Task: estimate the r2SCAN with HSE06 band edges result for a beryllium atom occupying a boron lattice site (Be_B) in Li4Ca(BO3)2 (Pnnm) (under the most favorable growth conditions for the defect).
Answer: defect formation energy ΔH_D,q (q = +1, E_F = E_V) 1.19 eV, defect formation energy ΔH_D,q (q = 0, E_F = E_V) 1.74 eV and defect formation energy ΔH_D,q (q = -1, E_F = E_V) 3.24 eV

Task: estimate the DFT-r2SCAN result for Ga5AlPBi5 (P3m1).
Answer: mass density 6.690 g/cc, ⟨d_NN⟩ 2.648 Å, lattice parameter a 4.378 Å, unit-cell edge length c 21.70 Å and mean distance d_avg of the 4 nearest atoms from the Bi site 2.723 Å

Q: What does DFT-r2SCAN give for FeBeSi (P6_3/mmc)?
A: The net spin moment is 0.40 μ_B/atom.

Task: estimate the HSE06 + spin-orbit coupling result for electrons in LuGaO3 (P63cm).
Answer: (S²σ/τ)_max at T = 300 K 2.5 ×10¹⁰ W/(m K² s), (S²σ/τ)_max at T = 600 K 6.7 ×10¹⁰ W/(m K² s) and (S²σ/τ)_max at T = 900 K 13 ×10¹⁰ W/(m K² s)

Q: What does DFT-r2SCAN give for MgZr2Co2 (P4/mbm)?
A: The maximum ρλ over the transport axes is 21.0 ×10⁻¹⁶ Ω m².

Task: estimate the DFT-PBEsol result for B19 VPt (ε_[001] = +3%, uniaxial).
Answer: density of states within about 0.2 eV of the Fermi energy 1.008 states/eV per atom, mean magnitude of the group velocity on the Fermi surface 3.109 10⁵ m/s, energy difference ΔE with respect to the unstrained lattice 12.82 meV/atom and uniaxial stress (tension positive) 9.663 GPa

Task: estimate the DFT-r2SCAN result for PbS2 (I4/mcm).
Answer: VB1–VB2 splitting 0.33 eV

Q: What does r2SCAN+rVV10 give for NaCHN4·H2O (Pmma)?
A: The energy above hull (E_hull) is 197 meV/atom, the atomization energy per atom is 4.21 eV per atom and the mass density is 1.82 g/cc.

Q: What does DFT-r2SCAN give for a neutral niobium vacancy defect (v_Nb) in A15 Nb3Au (in the niobium-rich limit) (remark: Another defect let the crystal relax to a form that is 4 meV per atom lower, so the crystal may be unstable, though in a metal so small a gain may come from the sampling of k-points)?
A: The ΔE_f without atomic relaxation is 2.07 eV.

Q: What does DFT-r2SCAN give for LaZn2P2 (I4/mmm) (on the lattice of LaCu2P2)?
A: The softest optical mode frequency at q = 0 (negative if unstable) is 103.2 cm-1.

Task: estimate the DFT-HSE06 result for SrMn2Sb2 (P-3m1) (-1% (0001) biaxial strain) (remark: not the ground state; doubtful: it relaxed to a cell whose proportions differ from the given one's by over 8%).
Answer: softest optical mode frequency at q = 0 (negative if unstable) 65.33 cm-1

Task: estimate the DFT-r2SCAN result for ZnSiAs2 (R3m) (at 300 kelvin) (remark: metallic, and in good metals electrons carry most of the heat; the lattice part leaves out scattering by electrons, so may be too high).
Answer: lattice contribution to the thermal conductivity parallel to a 19 W/(m·K), b-axis lattice thermal conductivity 19 W/(m·K) and lattice thermal conductivity κ_l in the c direction 13 W/(m·K)
Experimentally, ZnSiAs2 (I-42d) has a thermal conductivity of 14 W/(m K) (300 K) and a thermal conductivity of 14 W/(m K) (298 K).

Q: What does DFT-HSE06 give for Pb3SnTe4(110) surface (P4/mmm) (Pb3SnTe4 termination above Pb3SnTe4, from the bulk band edges)?
A: The E_vac − E_VBM is 4.26 eV.

Q: What does HSE06 + spin-orbit coupling give for hole carriers in PbPdO2 (Imma)?
A: The peak relaxation-time-normalized power factor at 900 K with S at least 100 μV K⁻¹ in absolute value is 13 ×10¹⁰ W/(m K² s).

Q: What does r2SCAN+rVV10 give for AgSn2Te3 (Immm) (ε_[010] = +3%, uniaxial)?
A: The calculated VBM–CBM gap is 0.00 eV.

Q: What does DFT-r2SCAN give for In3Ga2As3Sb2 (I-4m2) (ε_[100] = -1.6%, uniaxial)?
A: The unit-cell edge length c is 30.89 Å, the mass density is 5.558 g/cc, the ⟨d_NN⟩ is 2.605 Å, the minimum first-shell distance around Ga is 2.525 Å and the longest Ga bond length in the first coordination shell is 2.641 Å.

Task: estimate the r2SCAN with HSE06 band edges result for a fluorine atom occupying an oxygen lattice site (F_O) in SrCuSbOSe2 (P2_1/m).
Answer: unpaired electron count at charge +1 0.00, unpaired electron count at charge 0 1 and unpaired electron count at charge -1 0.00

Q: What does DFT-r2SCAN give for Ta3AuC2 (P6_3/mmc)?
A: The number of electrons in occupied 5d states per Ta atom is 3.8, the mean energy of the filled tantalum 5d states measured from the Fermi level is -4.19 eV, the number of electrons in occupied 5d states per Au atom is 9.5, the mean energy of the filled gold 5d states measured from the Fermi level is -4.89 eV, the number of electrons in occupied 2p states per C atom is 3.3 and the mean energy of the filled carbon 2p states measured from the Fermi level is -5.36 eV.

Task: estimate the DFT-r2SCAN result for LaRhSn (C2/m).
Answer: electric field gradient V_zz at La 4.59 ×10²¹ V/m², asymmetry parameter of the electric field gradient at La 1, La quadrupolar coupling constant C_Q (absolute value) 22.9 MHz, highest-frequency La NQR line 4.37 MHz, electric field gradient V_zz at Rh 20.0 ×10²¹ V/m² and asymmetry parameter of the electric field gradient at Rh 0.24

Q: What does DFT-r2SCAN give for Sc6BiAs2P3 (C2/m)?
A: The Sc 3d PDOS at E_F (states/eV/Sc atom) is 0.18, the Bi 6s PDOS at E_F (states/eV/Bi atom) is 0.001, the Bi 6p PDOS at E_F (states/eV/Bi atom) is 0.20, the As 4s PDOS at E_F (states/eV/As atom) is 0.001, the As 4p PDOS at E_F (states/eV/As atom) is 0.085 and the P 3p PDOS at E_F (states/eV/P atom) is 0.065.

Task: estimate the r2SCAN+rVV10+SOC result for an indium atom occupying a germanium lattice site (In_Ge) (5-fold site) in LaCoGe3 (I4mm) (site fraction 1/15).
Answer: density of states within about 0.4 eV of the Fermi energy 0.379 states/eV per atom

Task: estimate the DFT (LDA) result for a neutral In-on-Te antisite (site 1 of 3) in In3Ga2Te5 (C2/m) (30-atom cell, from the pure elements) (remark: doubtful: it includes the strain energy of another functional's geometry).
Answer: E_f 0.69 eV

Q: What does DFT-r2SCAN give for Ti2W (P-3m1)?
A: The maximum ρλ over the transport axes is 10.8 ×10⁻¹⁶ Ω m².

Task: estimate the r2SCAN+rVV10 result for amorphous Si26.2Mg6.4Ti2.8O64.5 (remark: a learned potential made the glass).
Answer: ρ 2.434 g/cc, Young modulus 65.181 GPa, average cation coordination number 4.123, mean bond length 1.718 Å and formation energy per atom -2.974 eV per atom

Q: What does DFT-r2SCAN give for Ti3Re2OsSi3 (Amm2)?
A: The net spin moment is 0.00 μ_B/atom.

Task: estimate the DFT-r2SCAN result for SrIr3 (R-3m).
Answer: average Bader volume per Sr atom 16.2 Å3 and average Bader volume per Ir atom 19.4 Å3

Q: What does DFT-r2SCAN give for Sn5SSe2Te2 (R3m) (remark: doubtful: this method may have relaxed the cell to another structure than the given one)?
A: The softest optical mode frequency at q = 0 (negative if unstable) is 29.38 cm-1.

Q: What does DFT-HSE06 give for Ba3In2As3P (C2) (remark: without LO-TO splitting)?
A: The highest Γ-point phonon frequency is 299 cm-1.

Q: What does DFT-HSE06 give for Ti2GeC MAX phase?
A: The heat of formation is -0.90 eV per atom.

Q: What does DFT-r2SCAN give for MgTa2Ru3 (P4/mmm)?
A: The mean imaginary dielectric constant ε₂ due to interband transitions at wavelengths of 800 to 2500 nm is 27.

Q: What does r2SCAN with HSE06 band edges give for a fluorine atom occupying an oxygen lattice site (F_O) in In(SeO3)(OH) (P-1) (Wyckoff position 2i (0.35, 0.88, 0.31)) (remark: further charges may be stable)?
A: The trap level E_t − E_v (+/0) is 3.32 eV, the trap depth E_c − E_t (+/0) is 1.85 eV, the trap level E_t − E_v (0/−) is 3.46 eV and the trap depth E_c − E_t (0/−) is 1.71 eV.

Q: What does DFT-r2SCAN give for Ti4GaSi7 (I-4m2)?
A: The heat of formation is -0.55 eV per atom.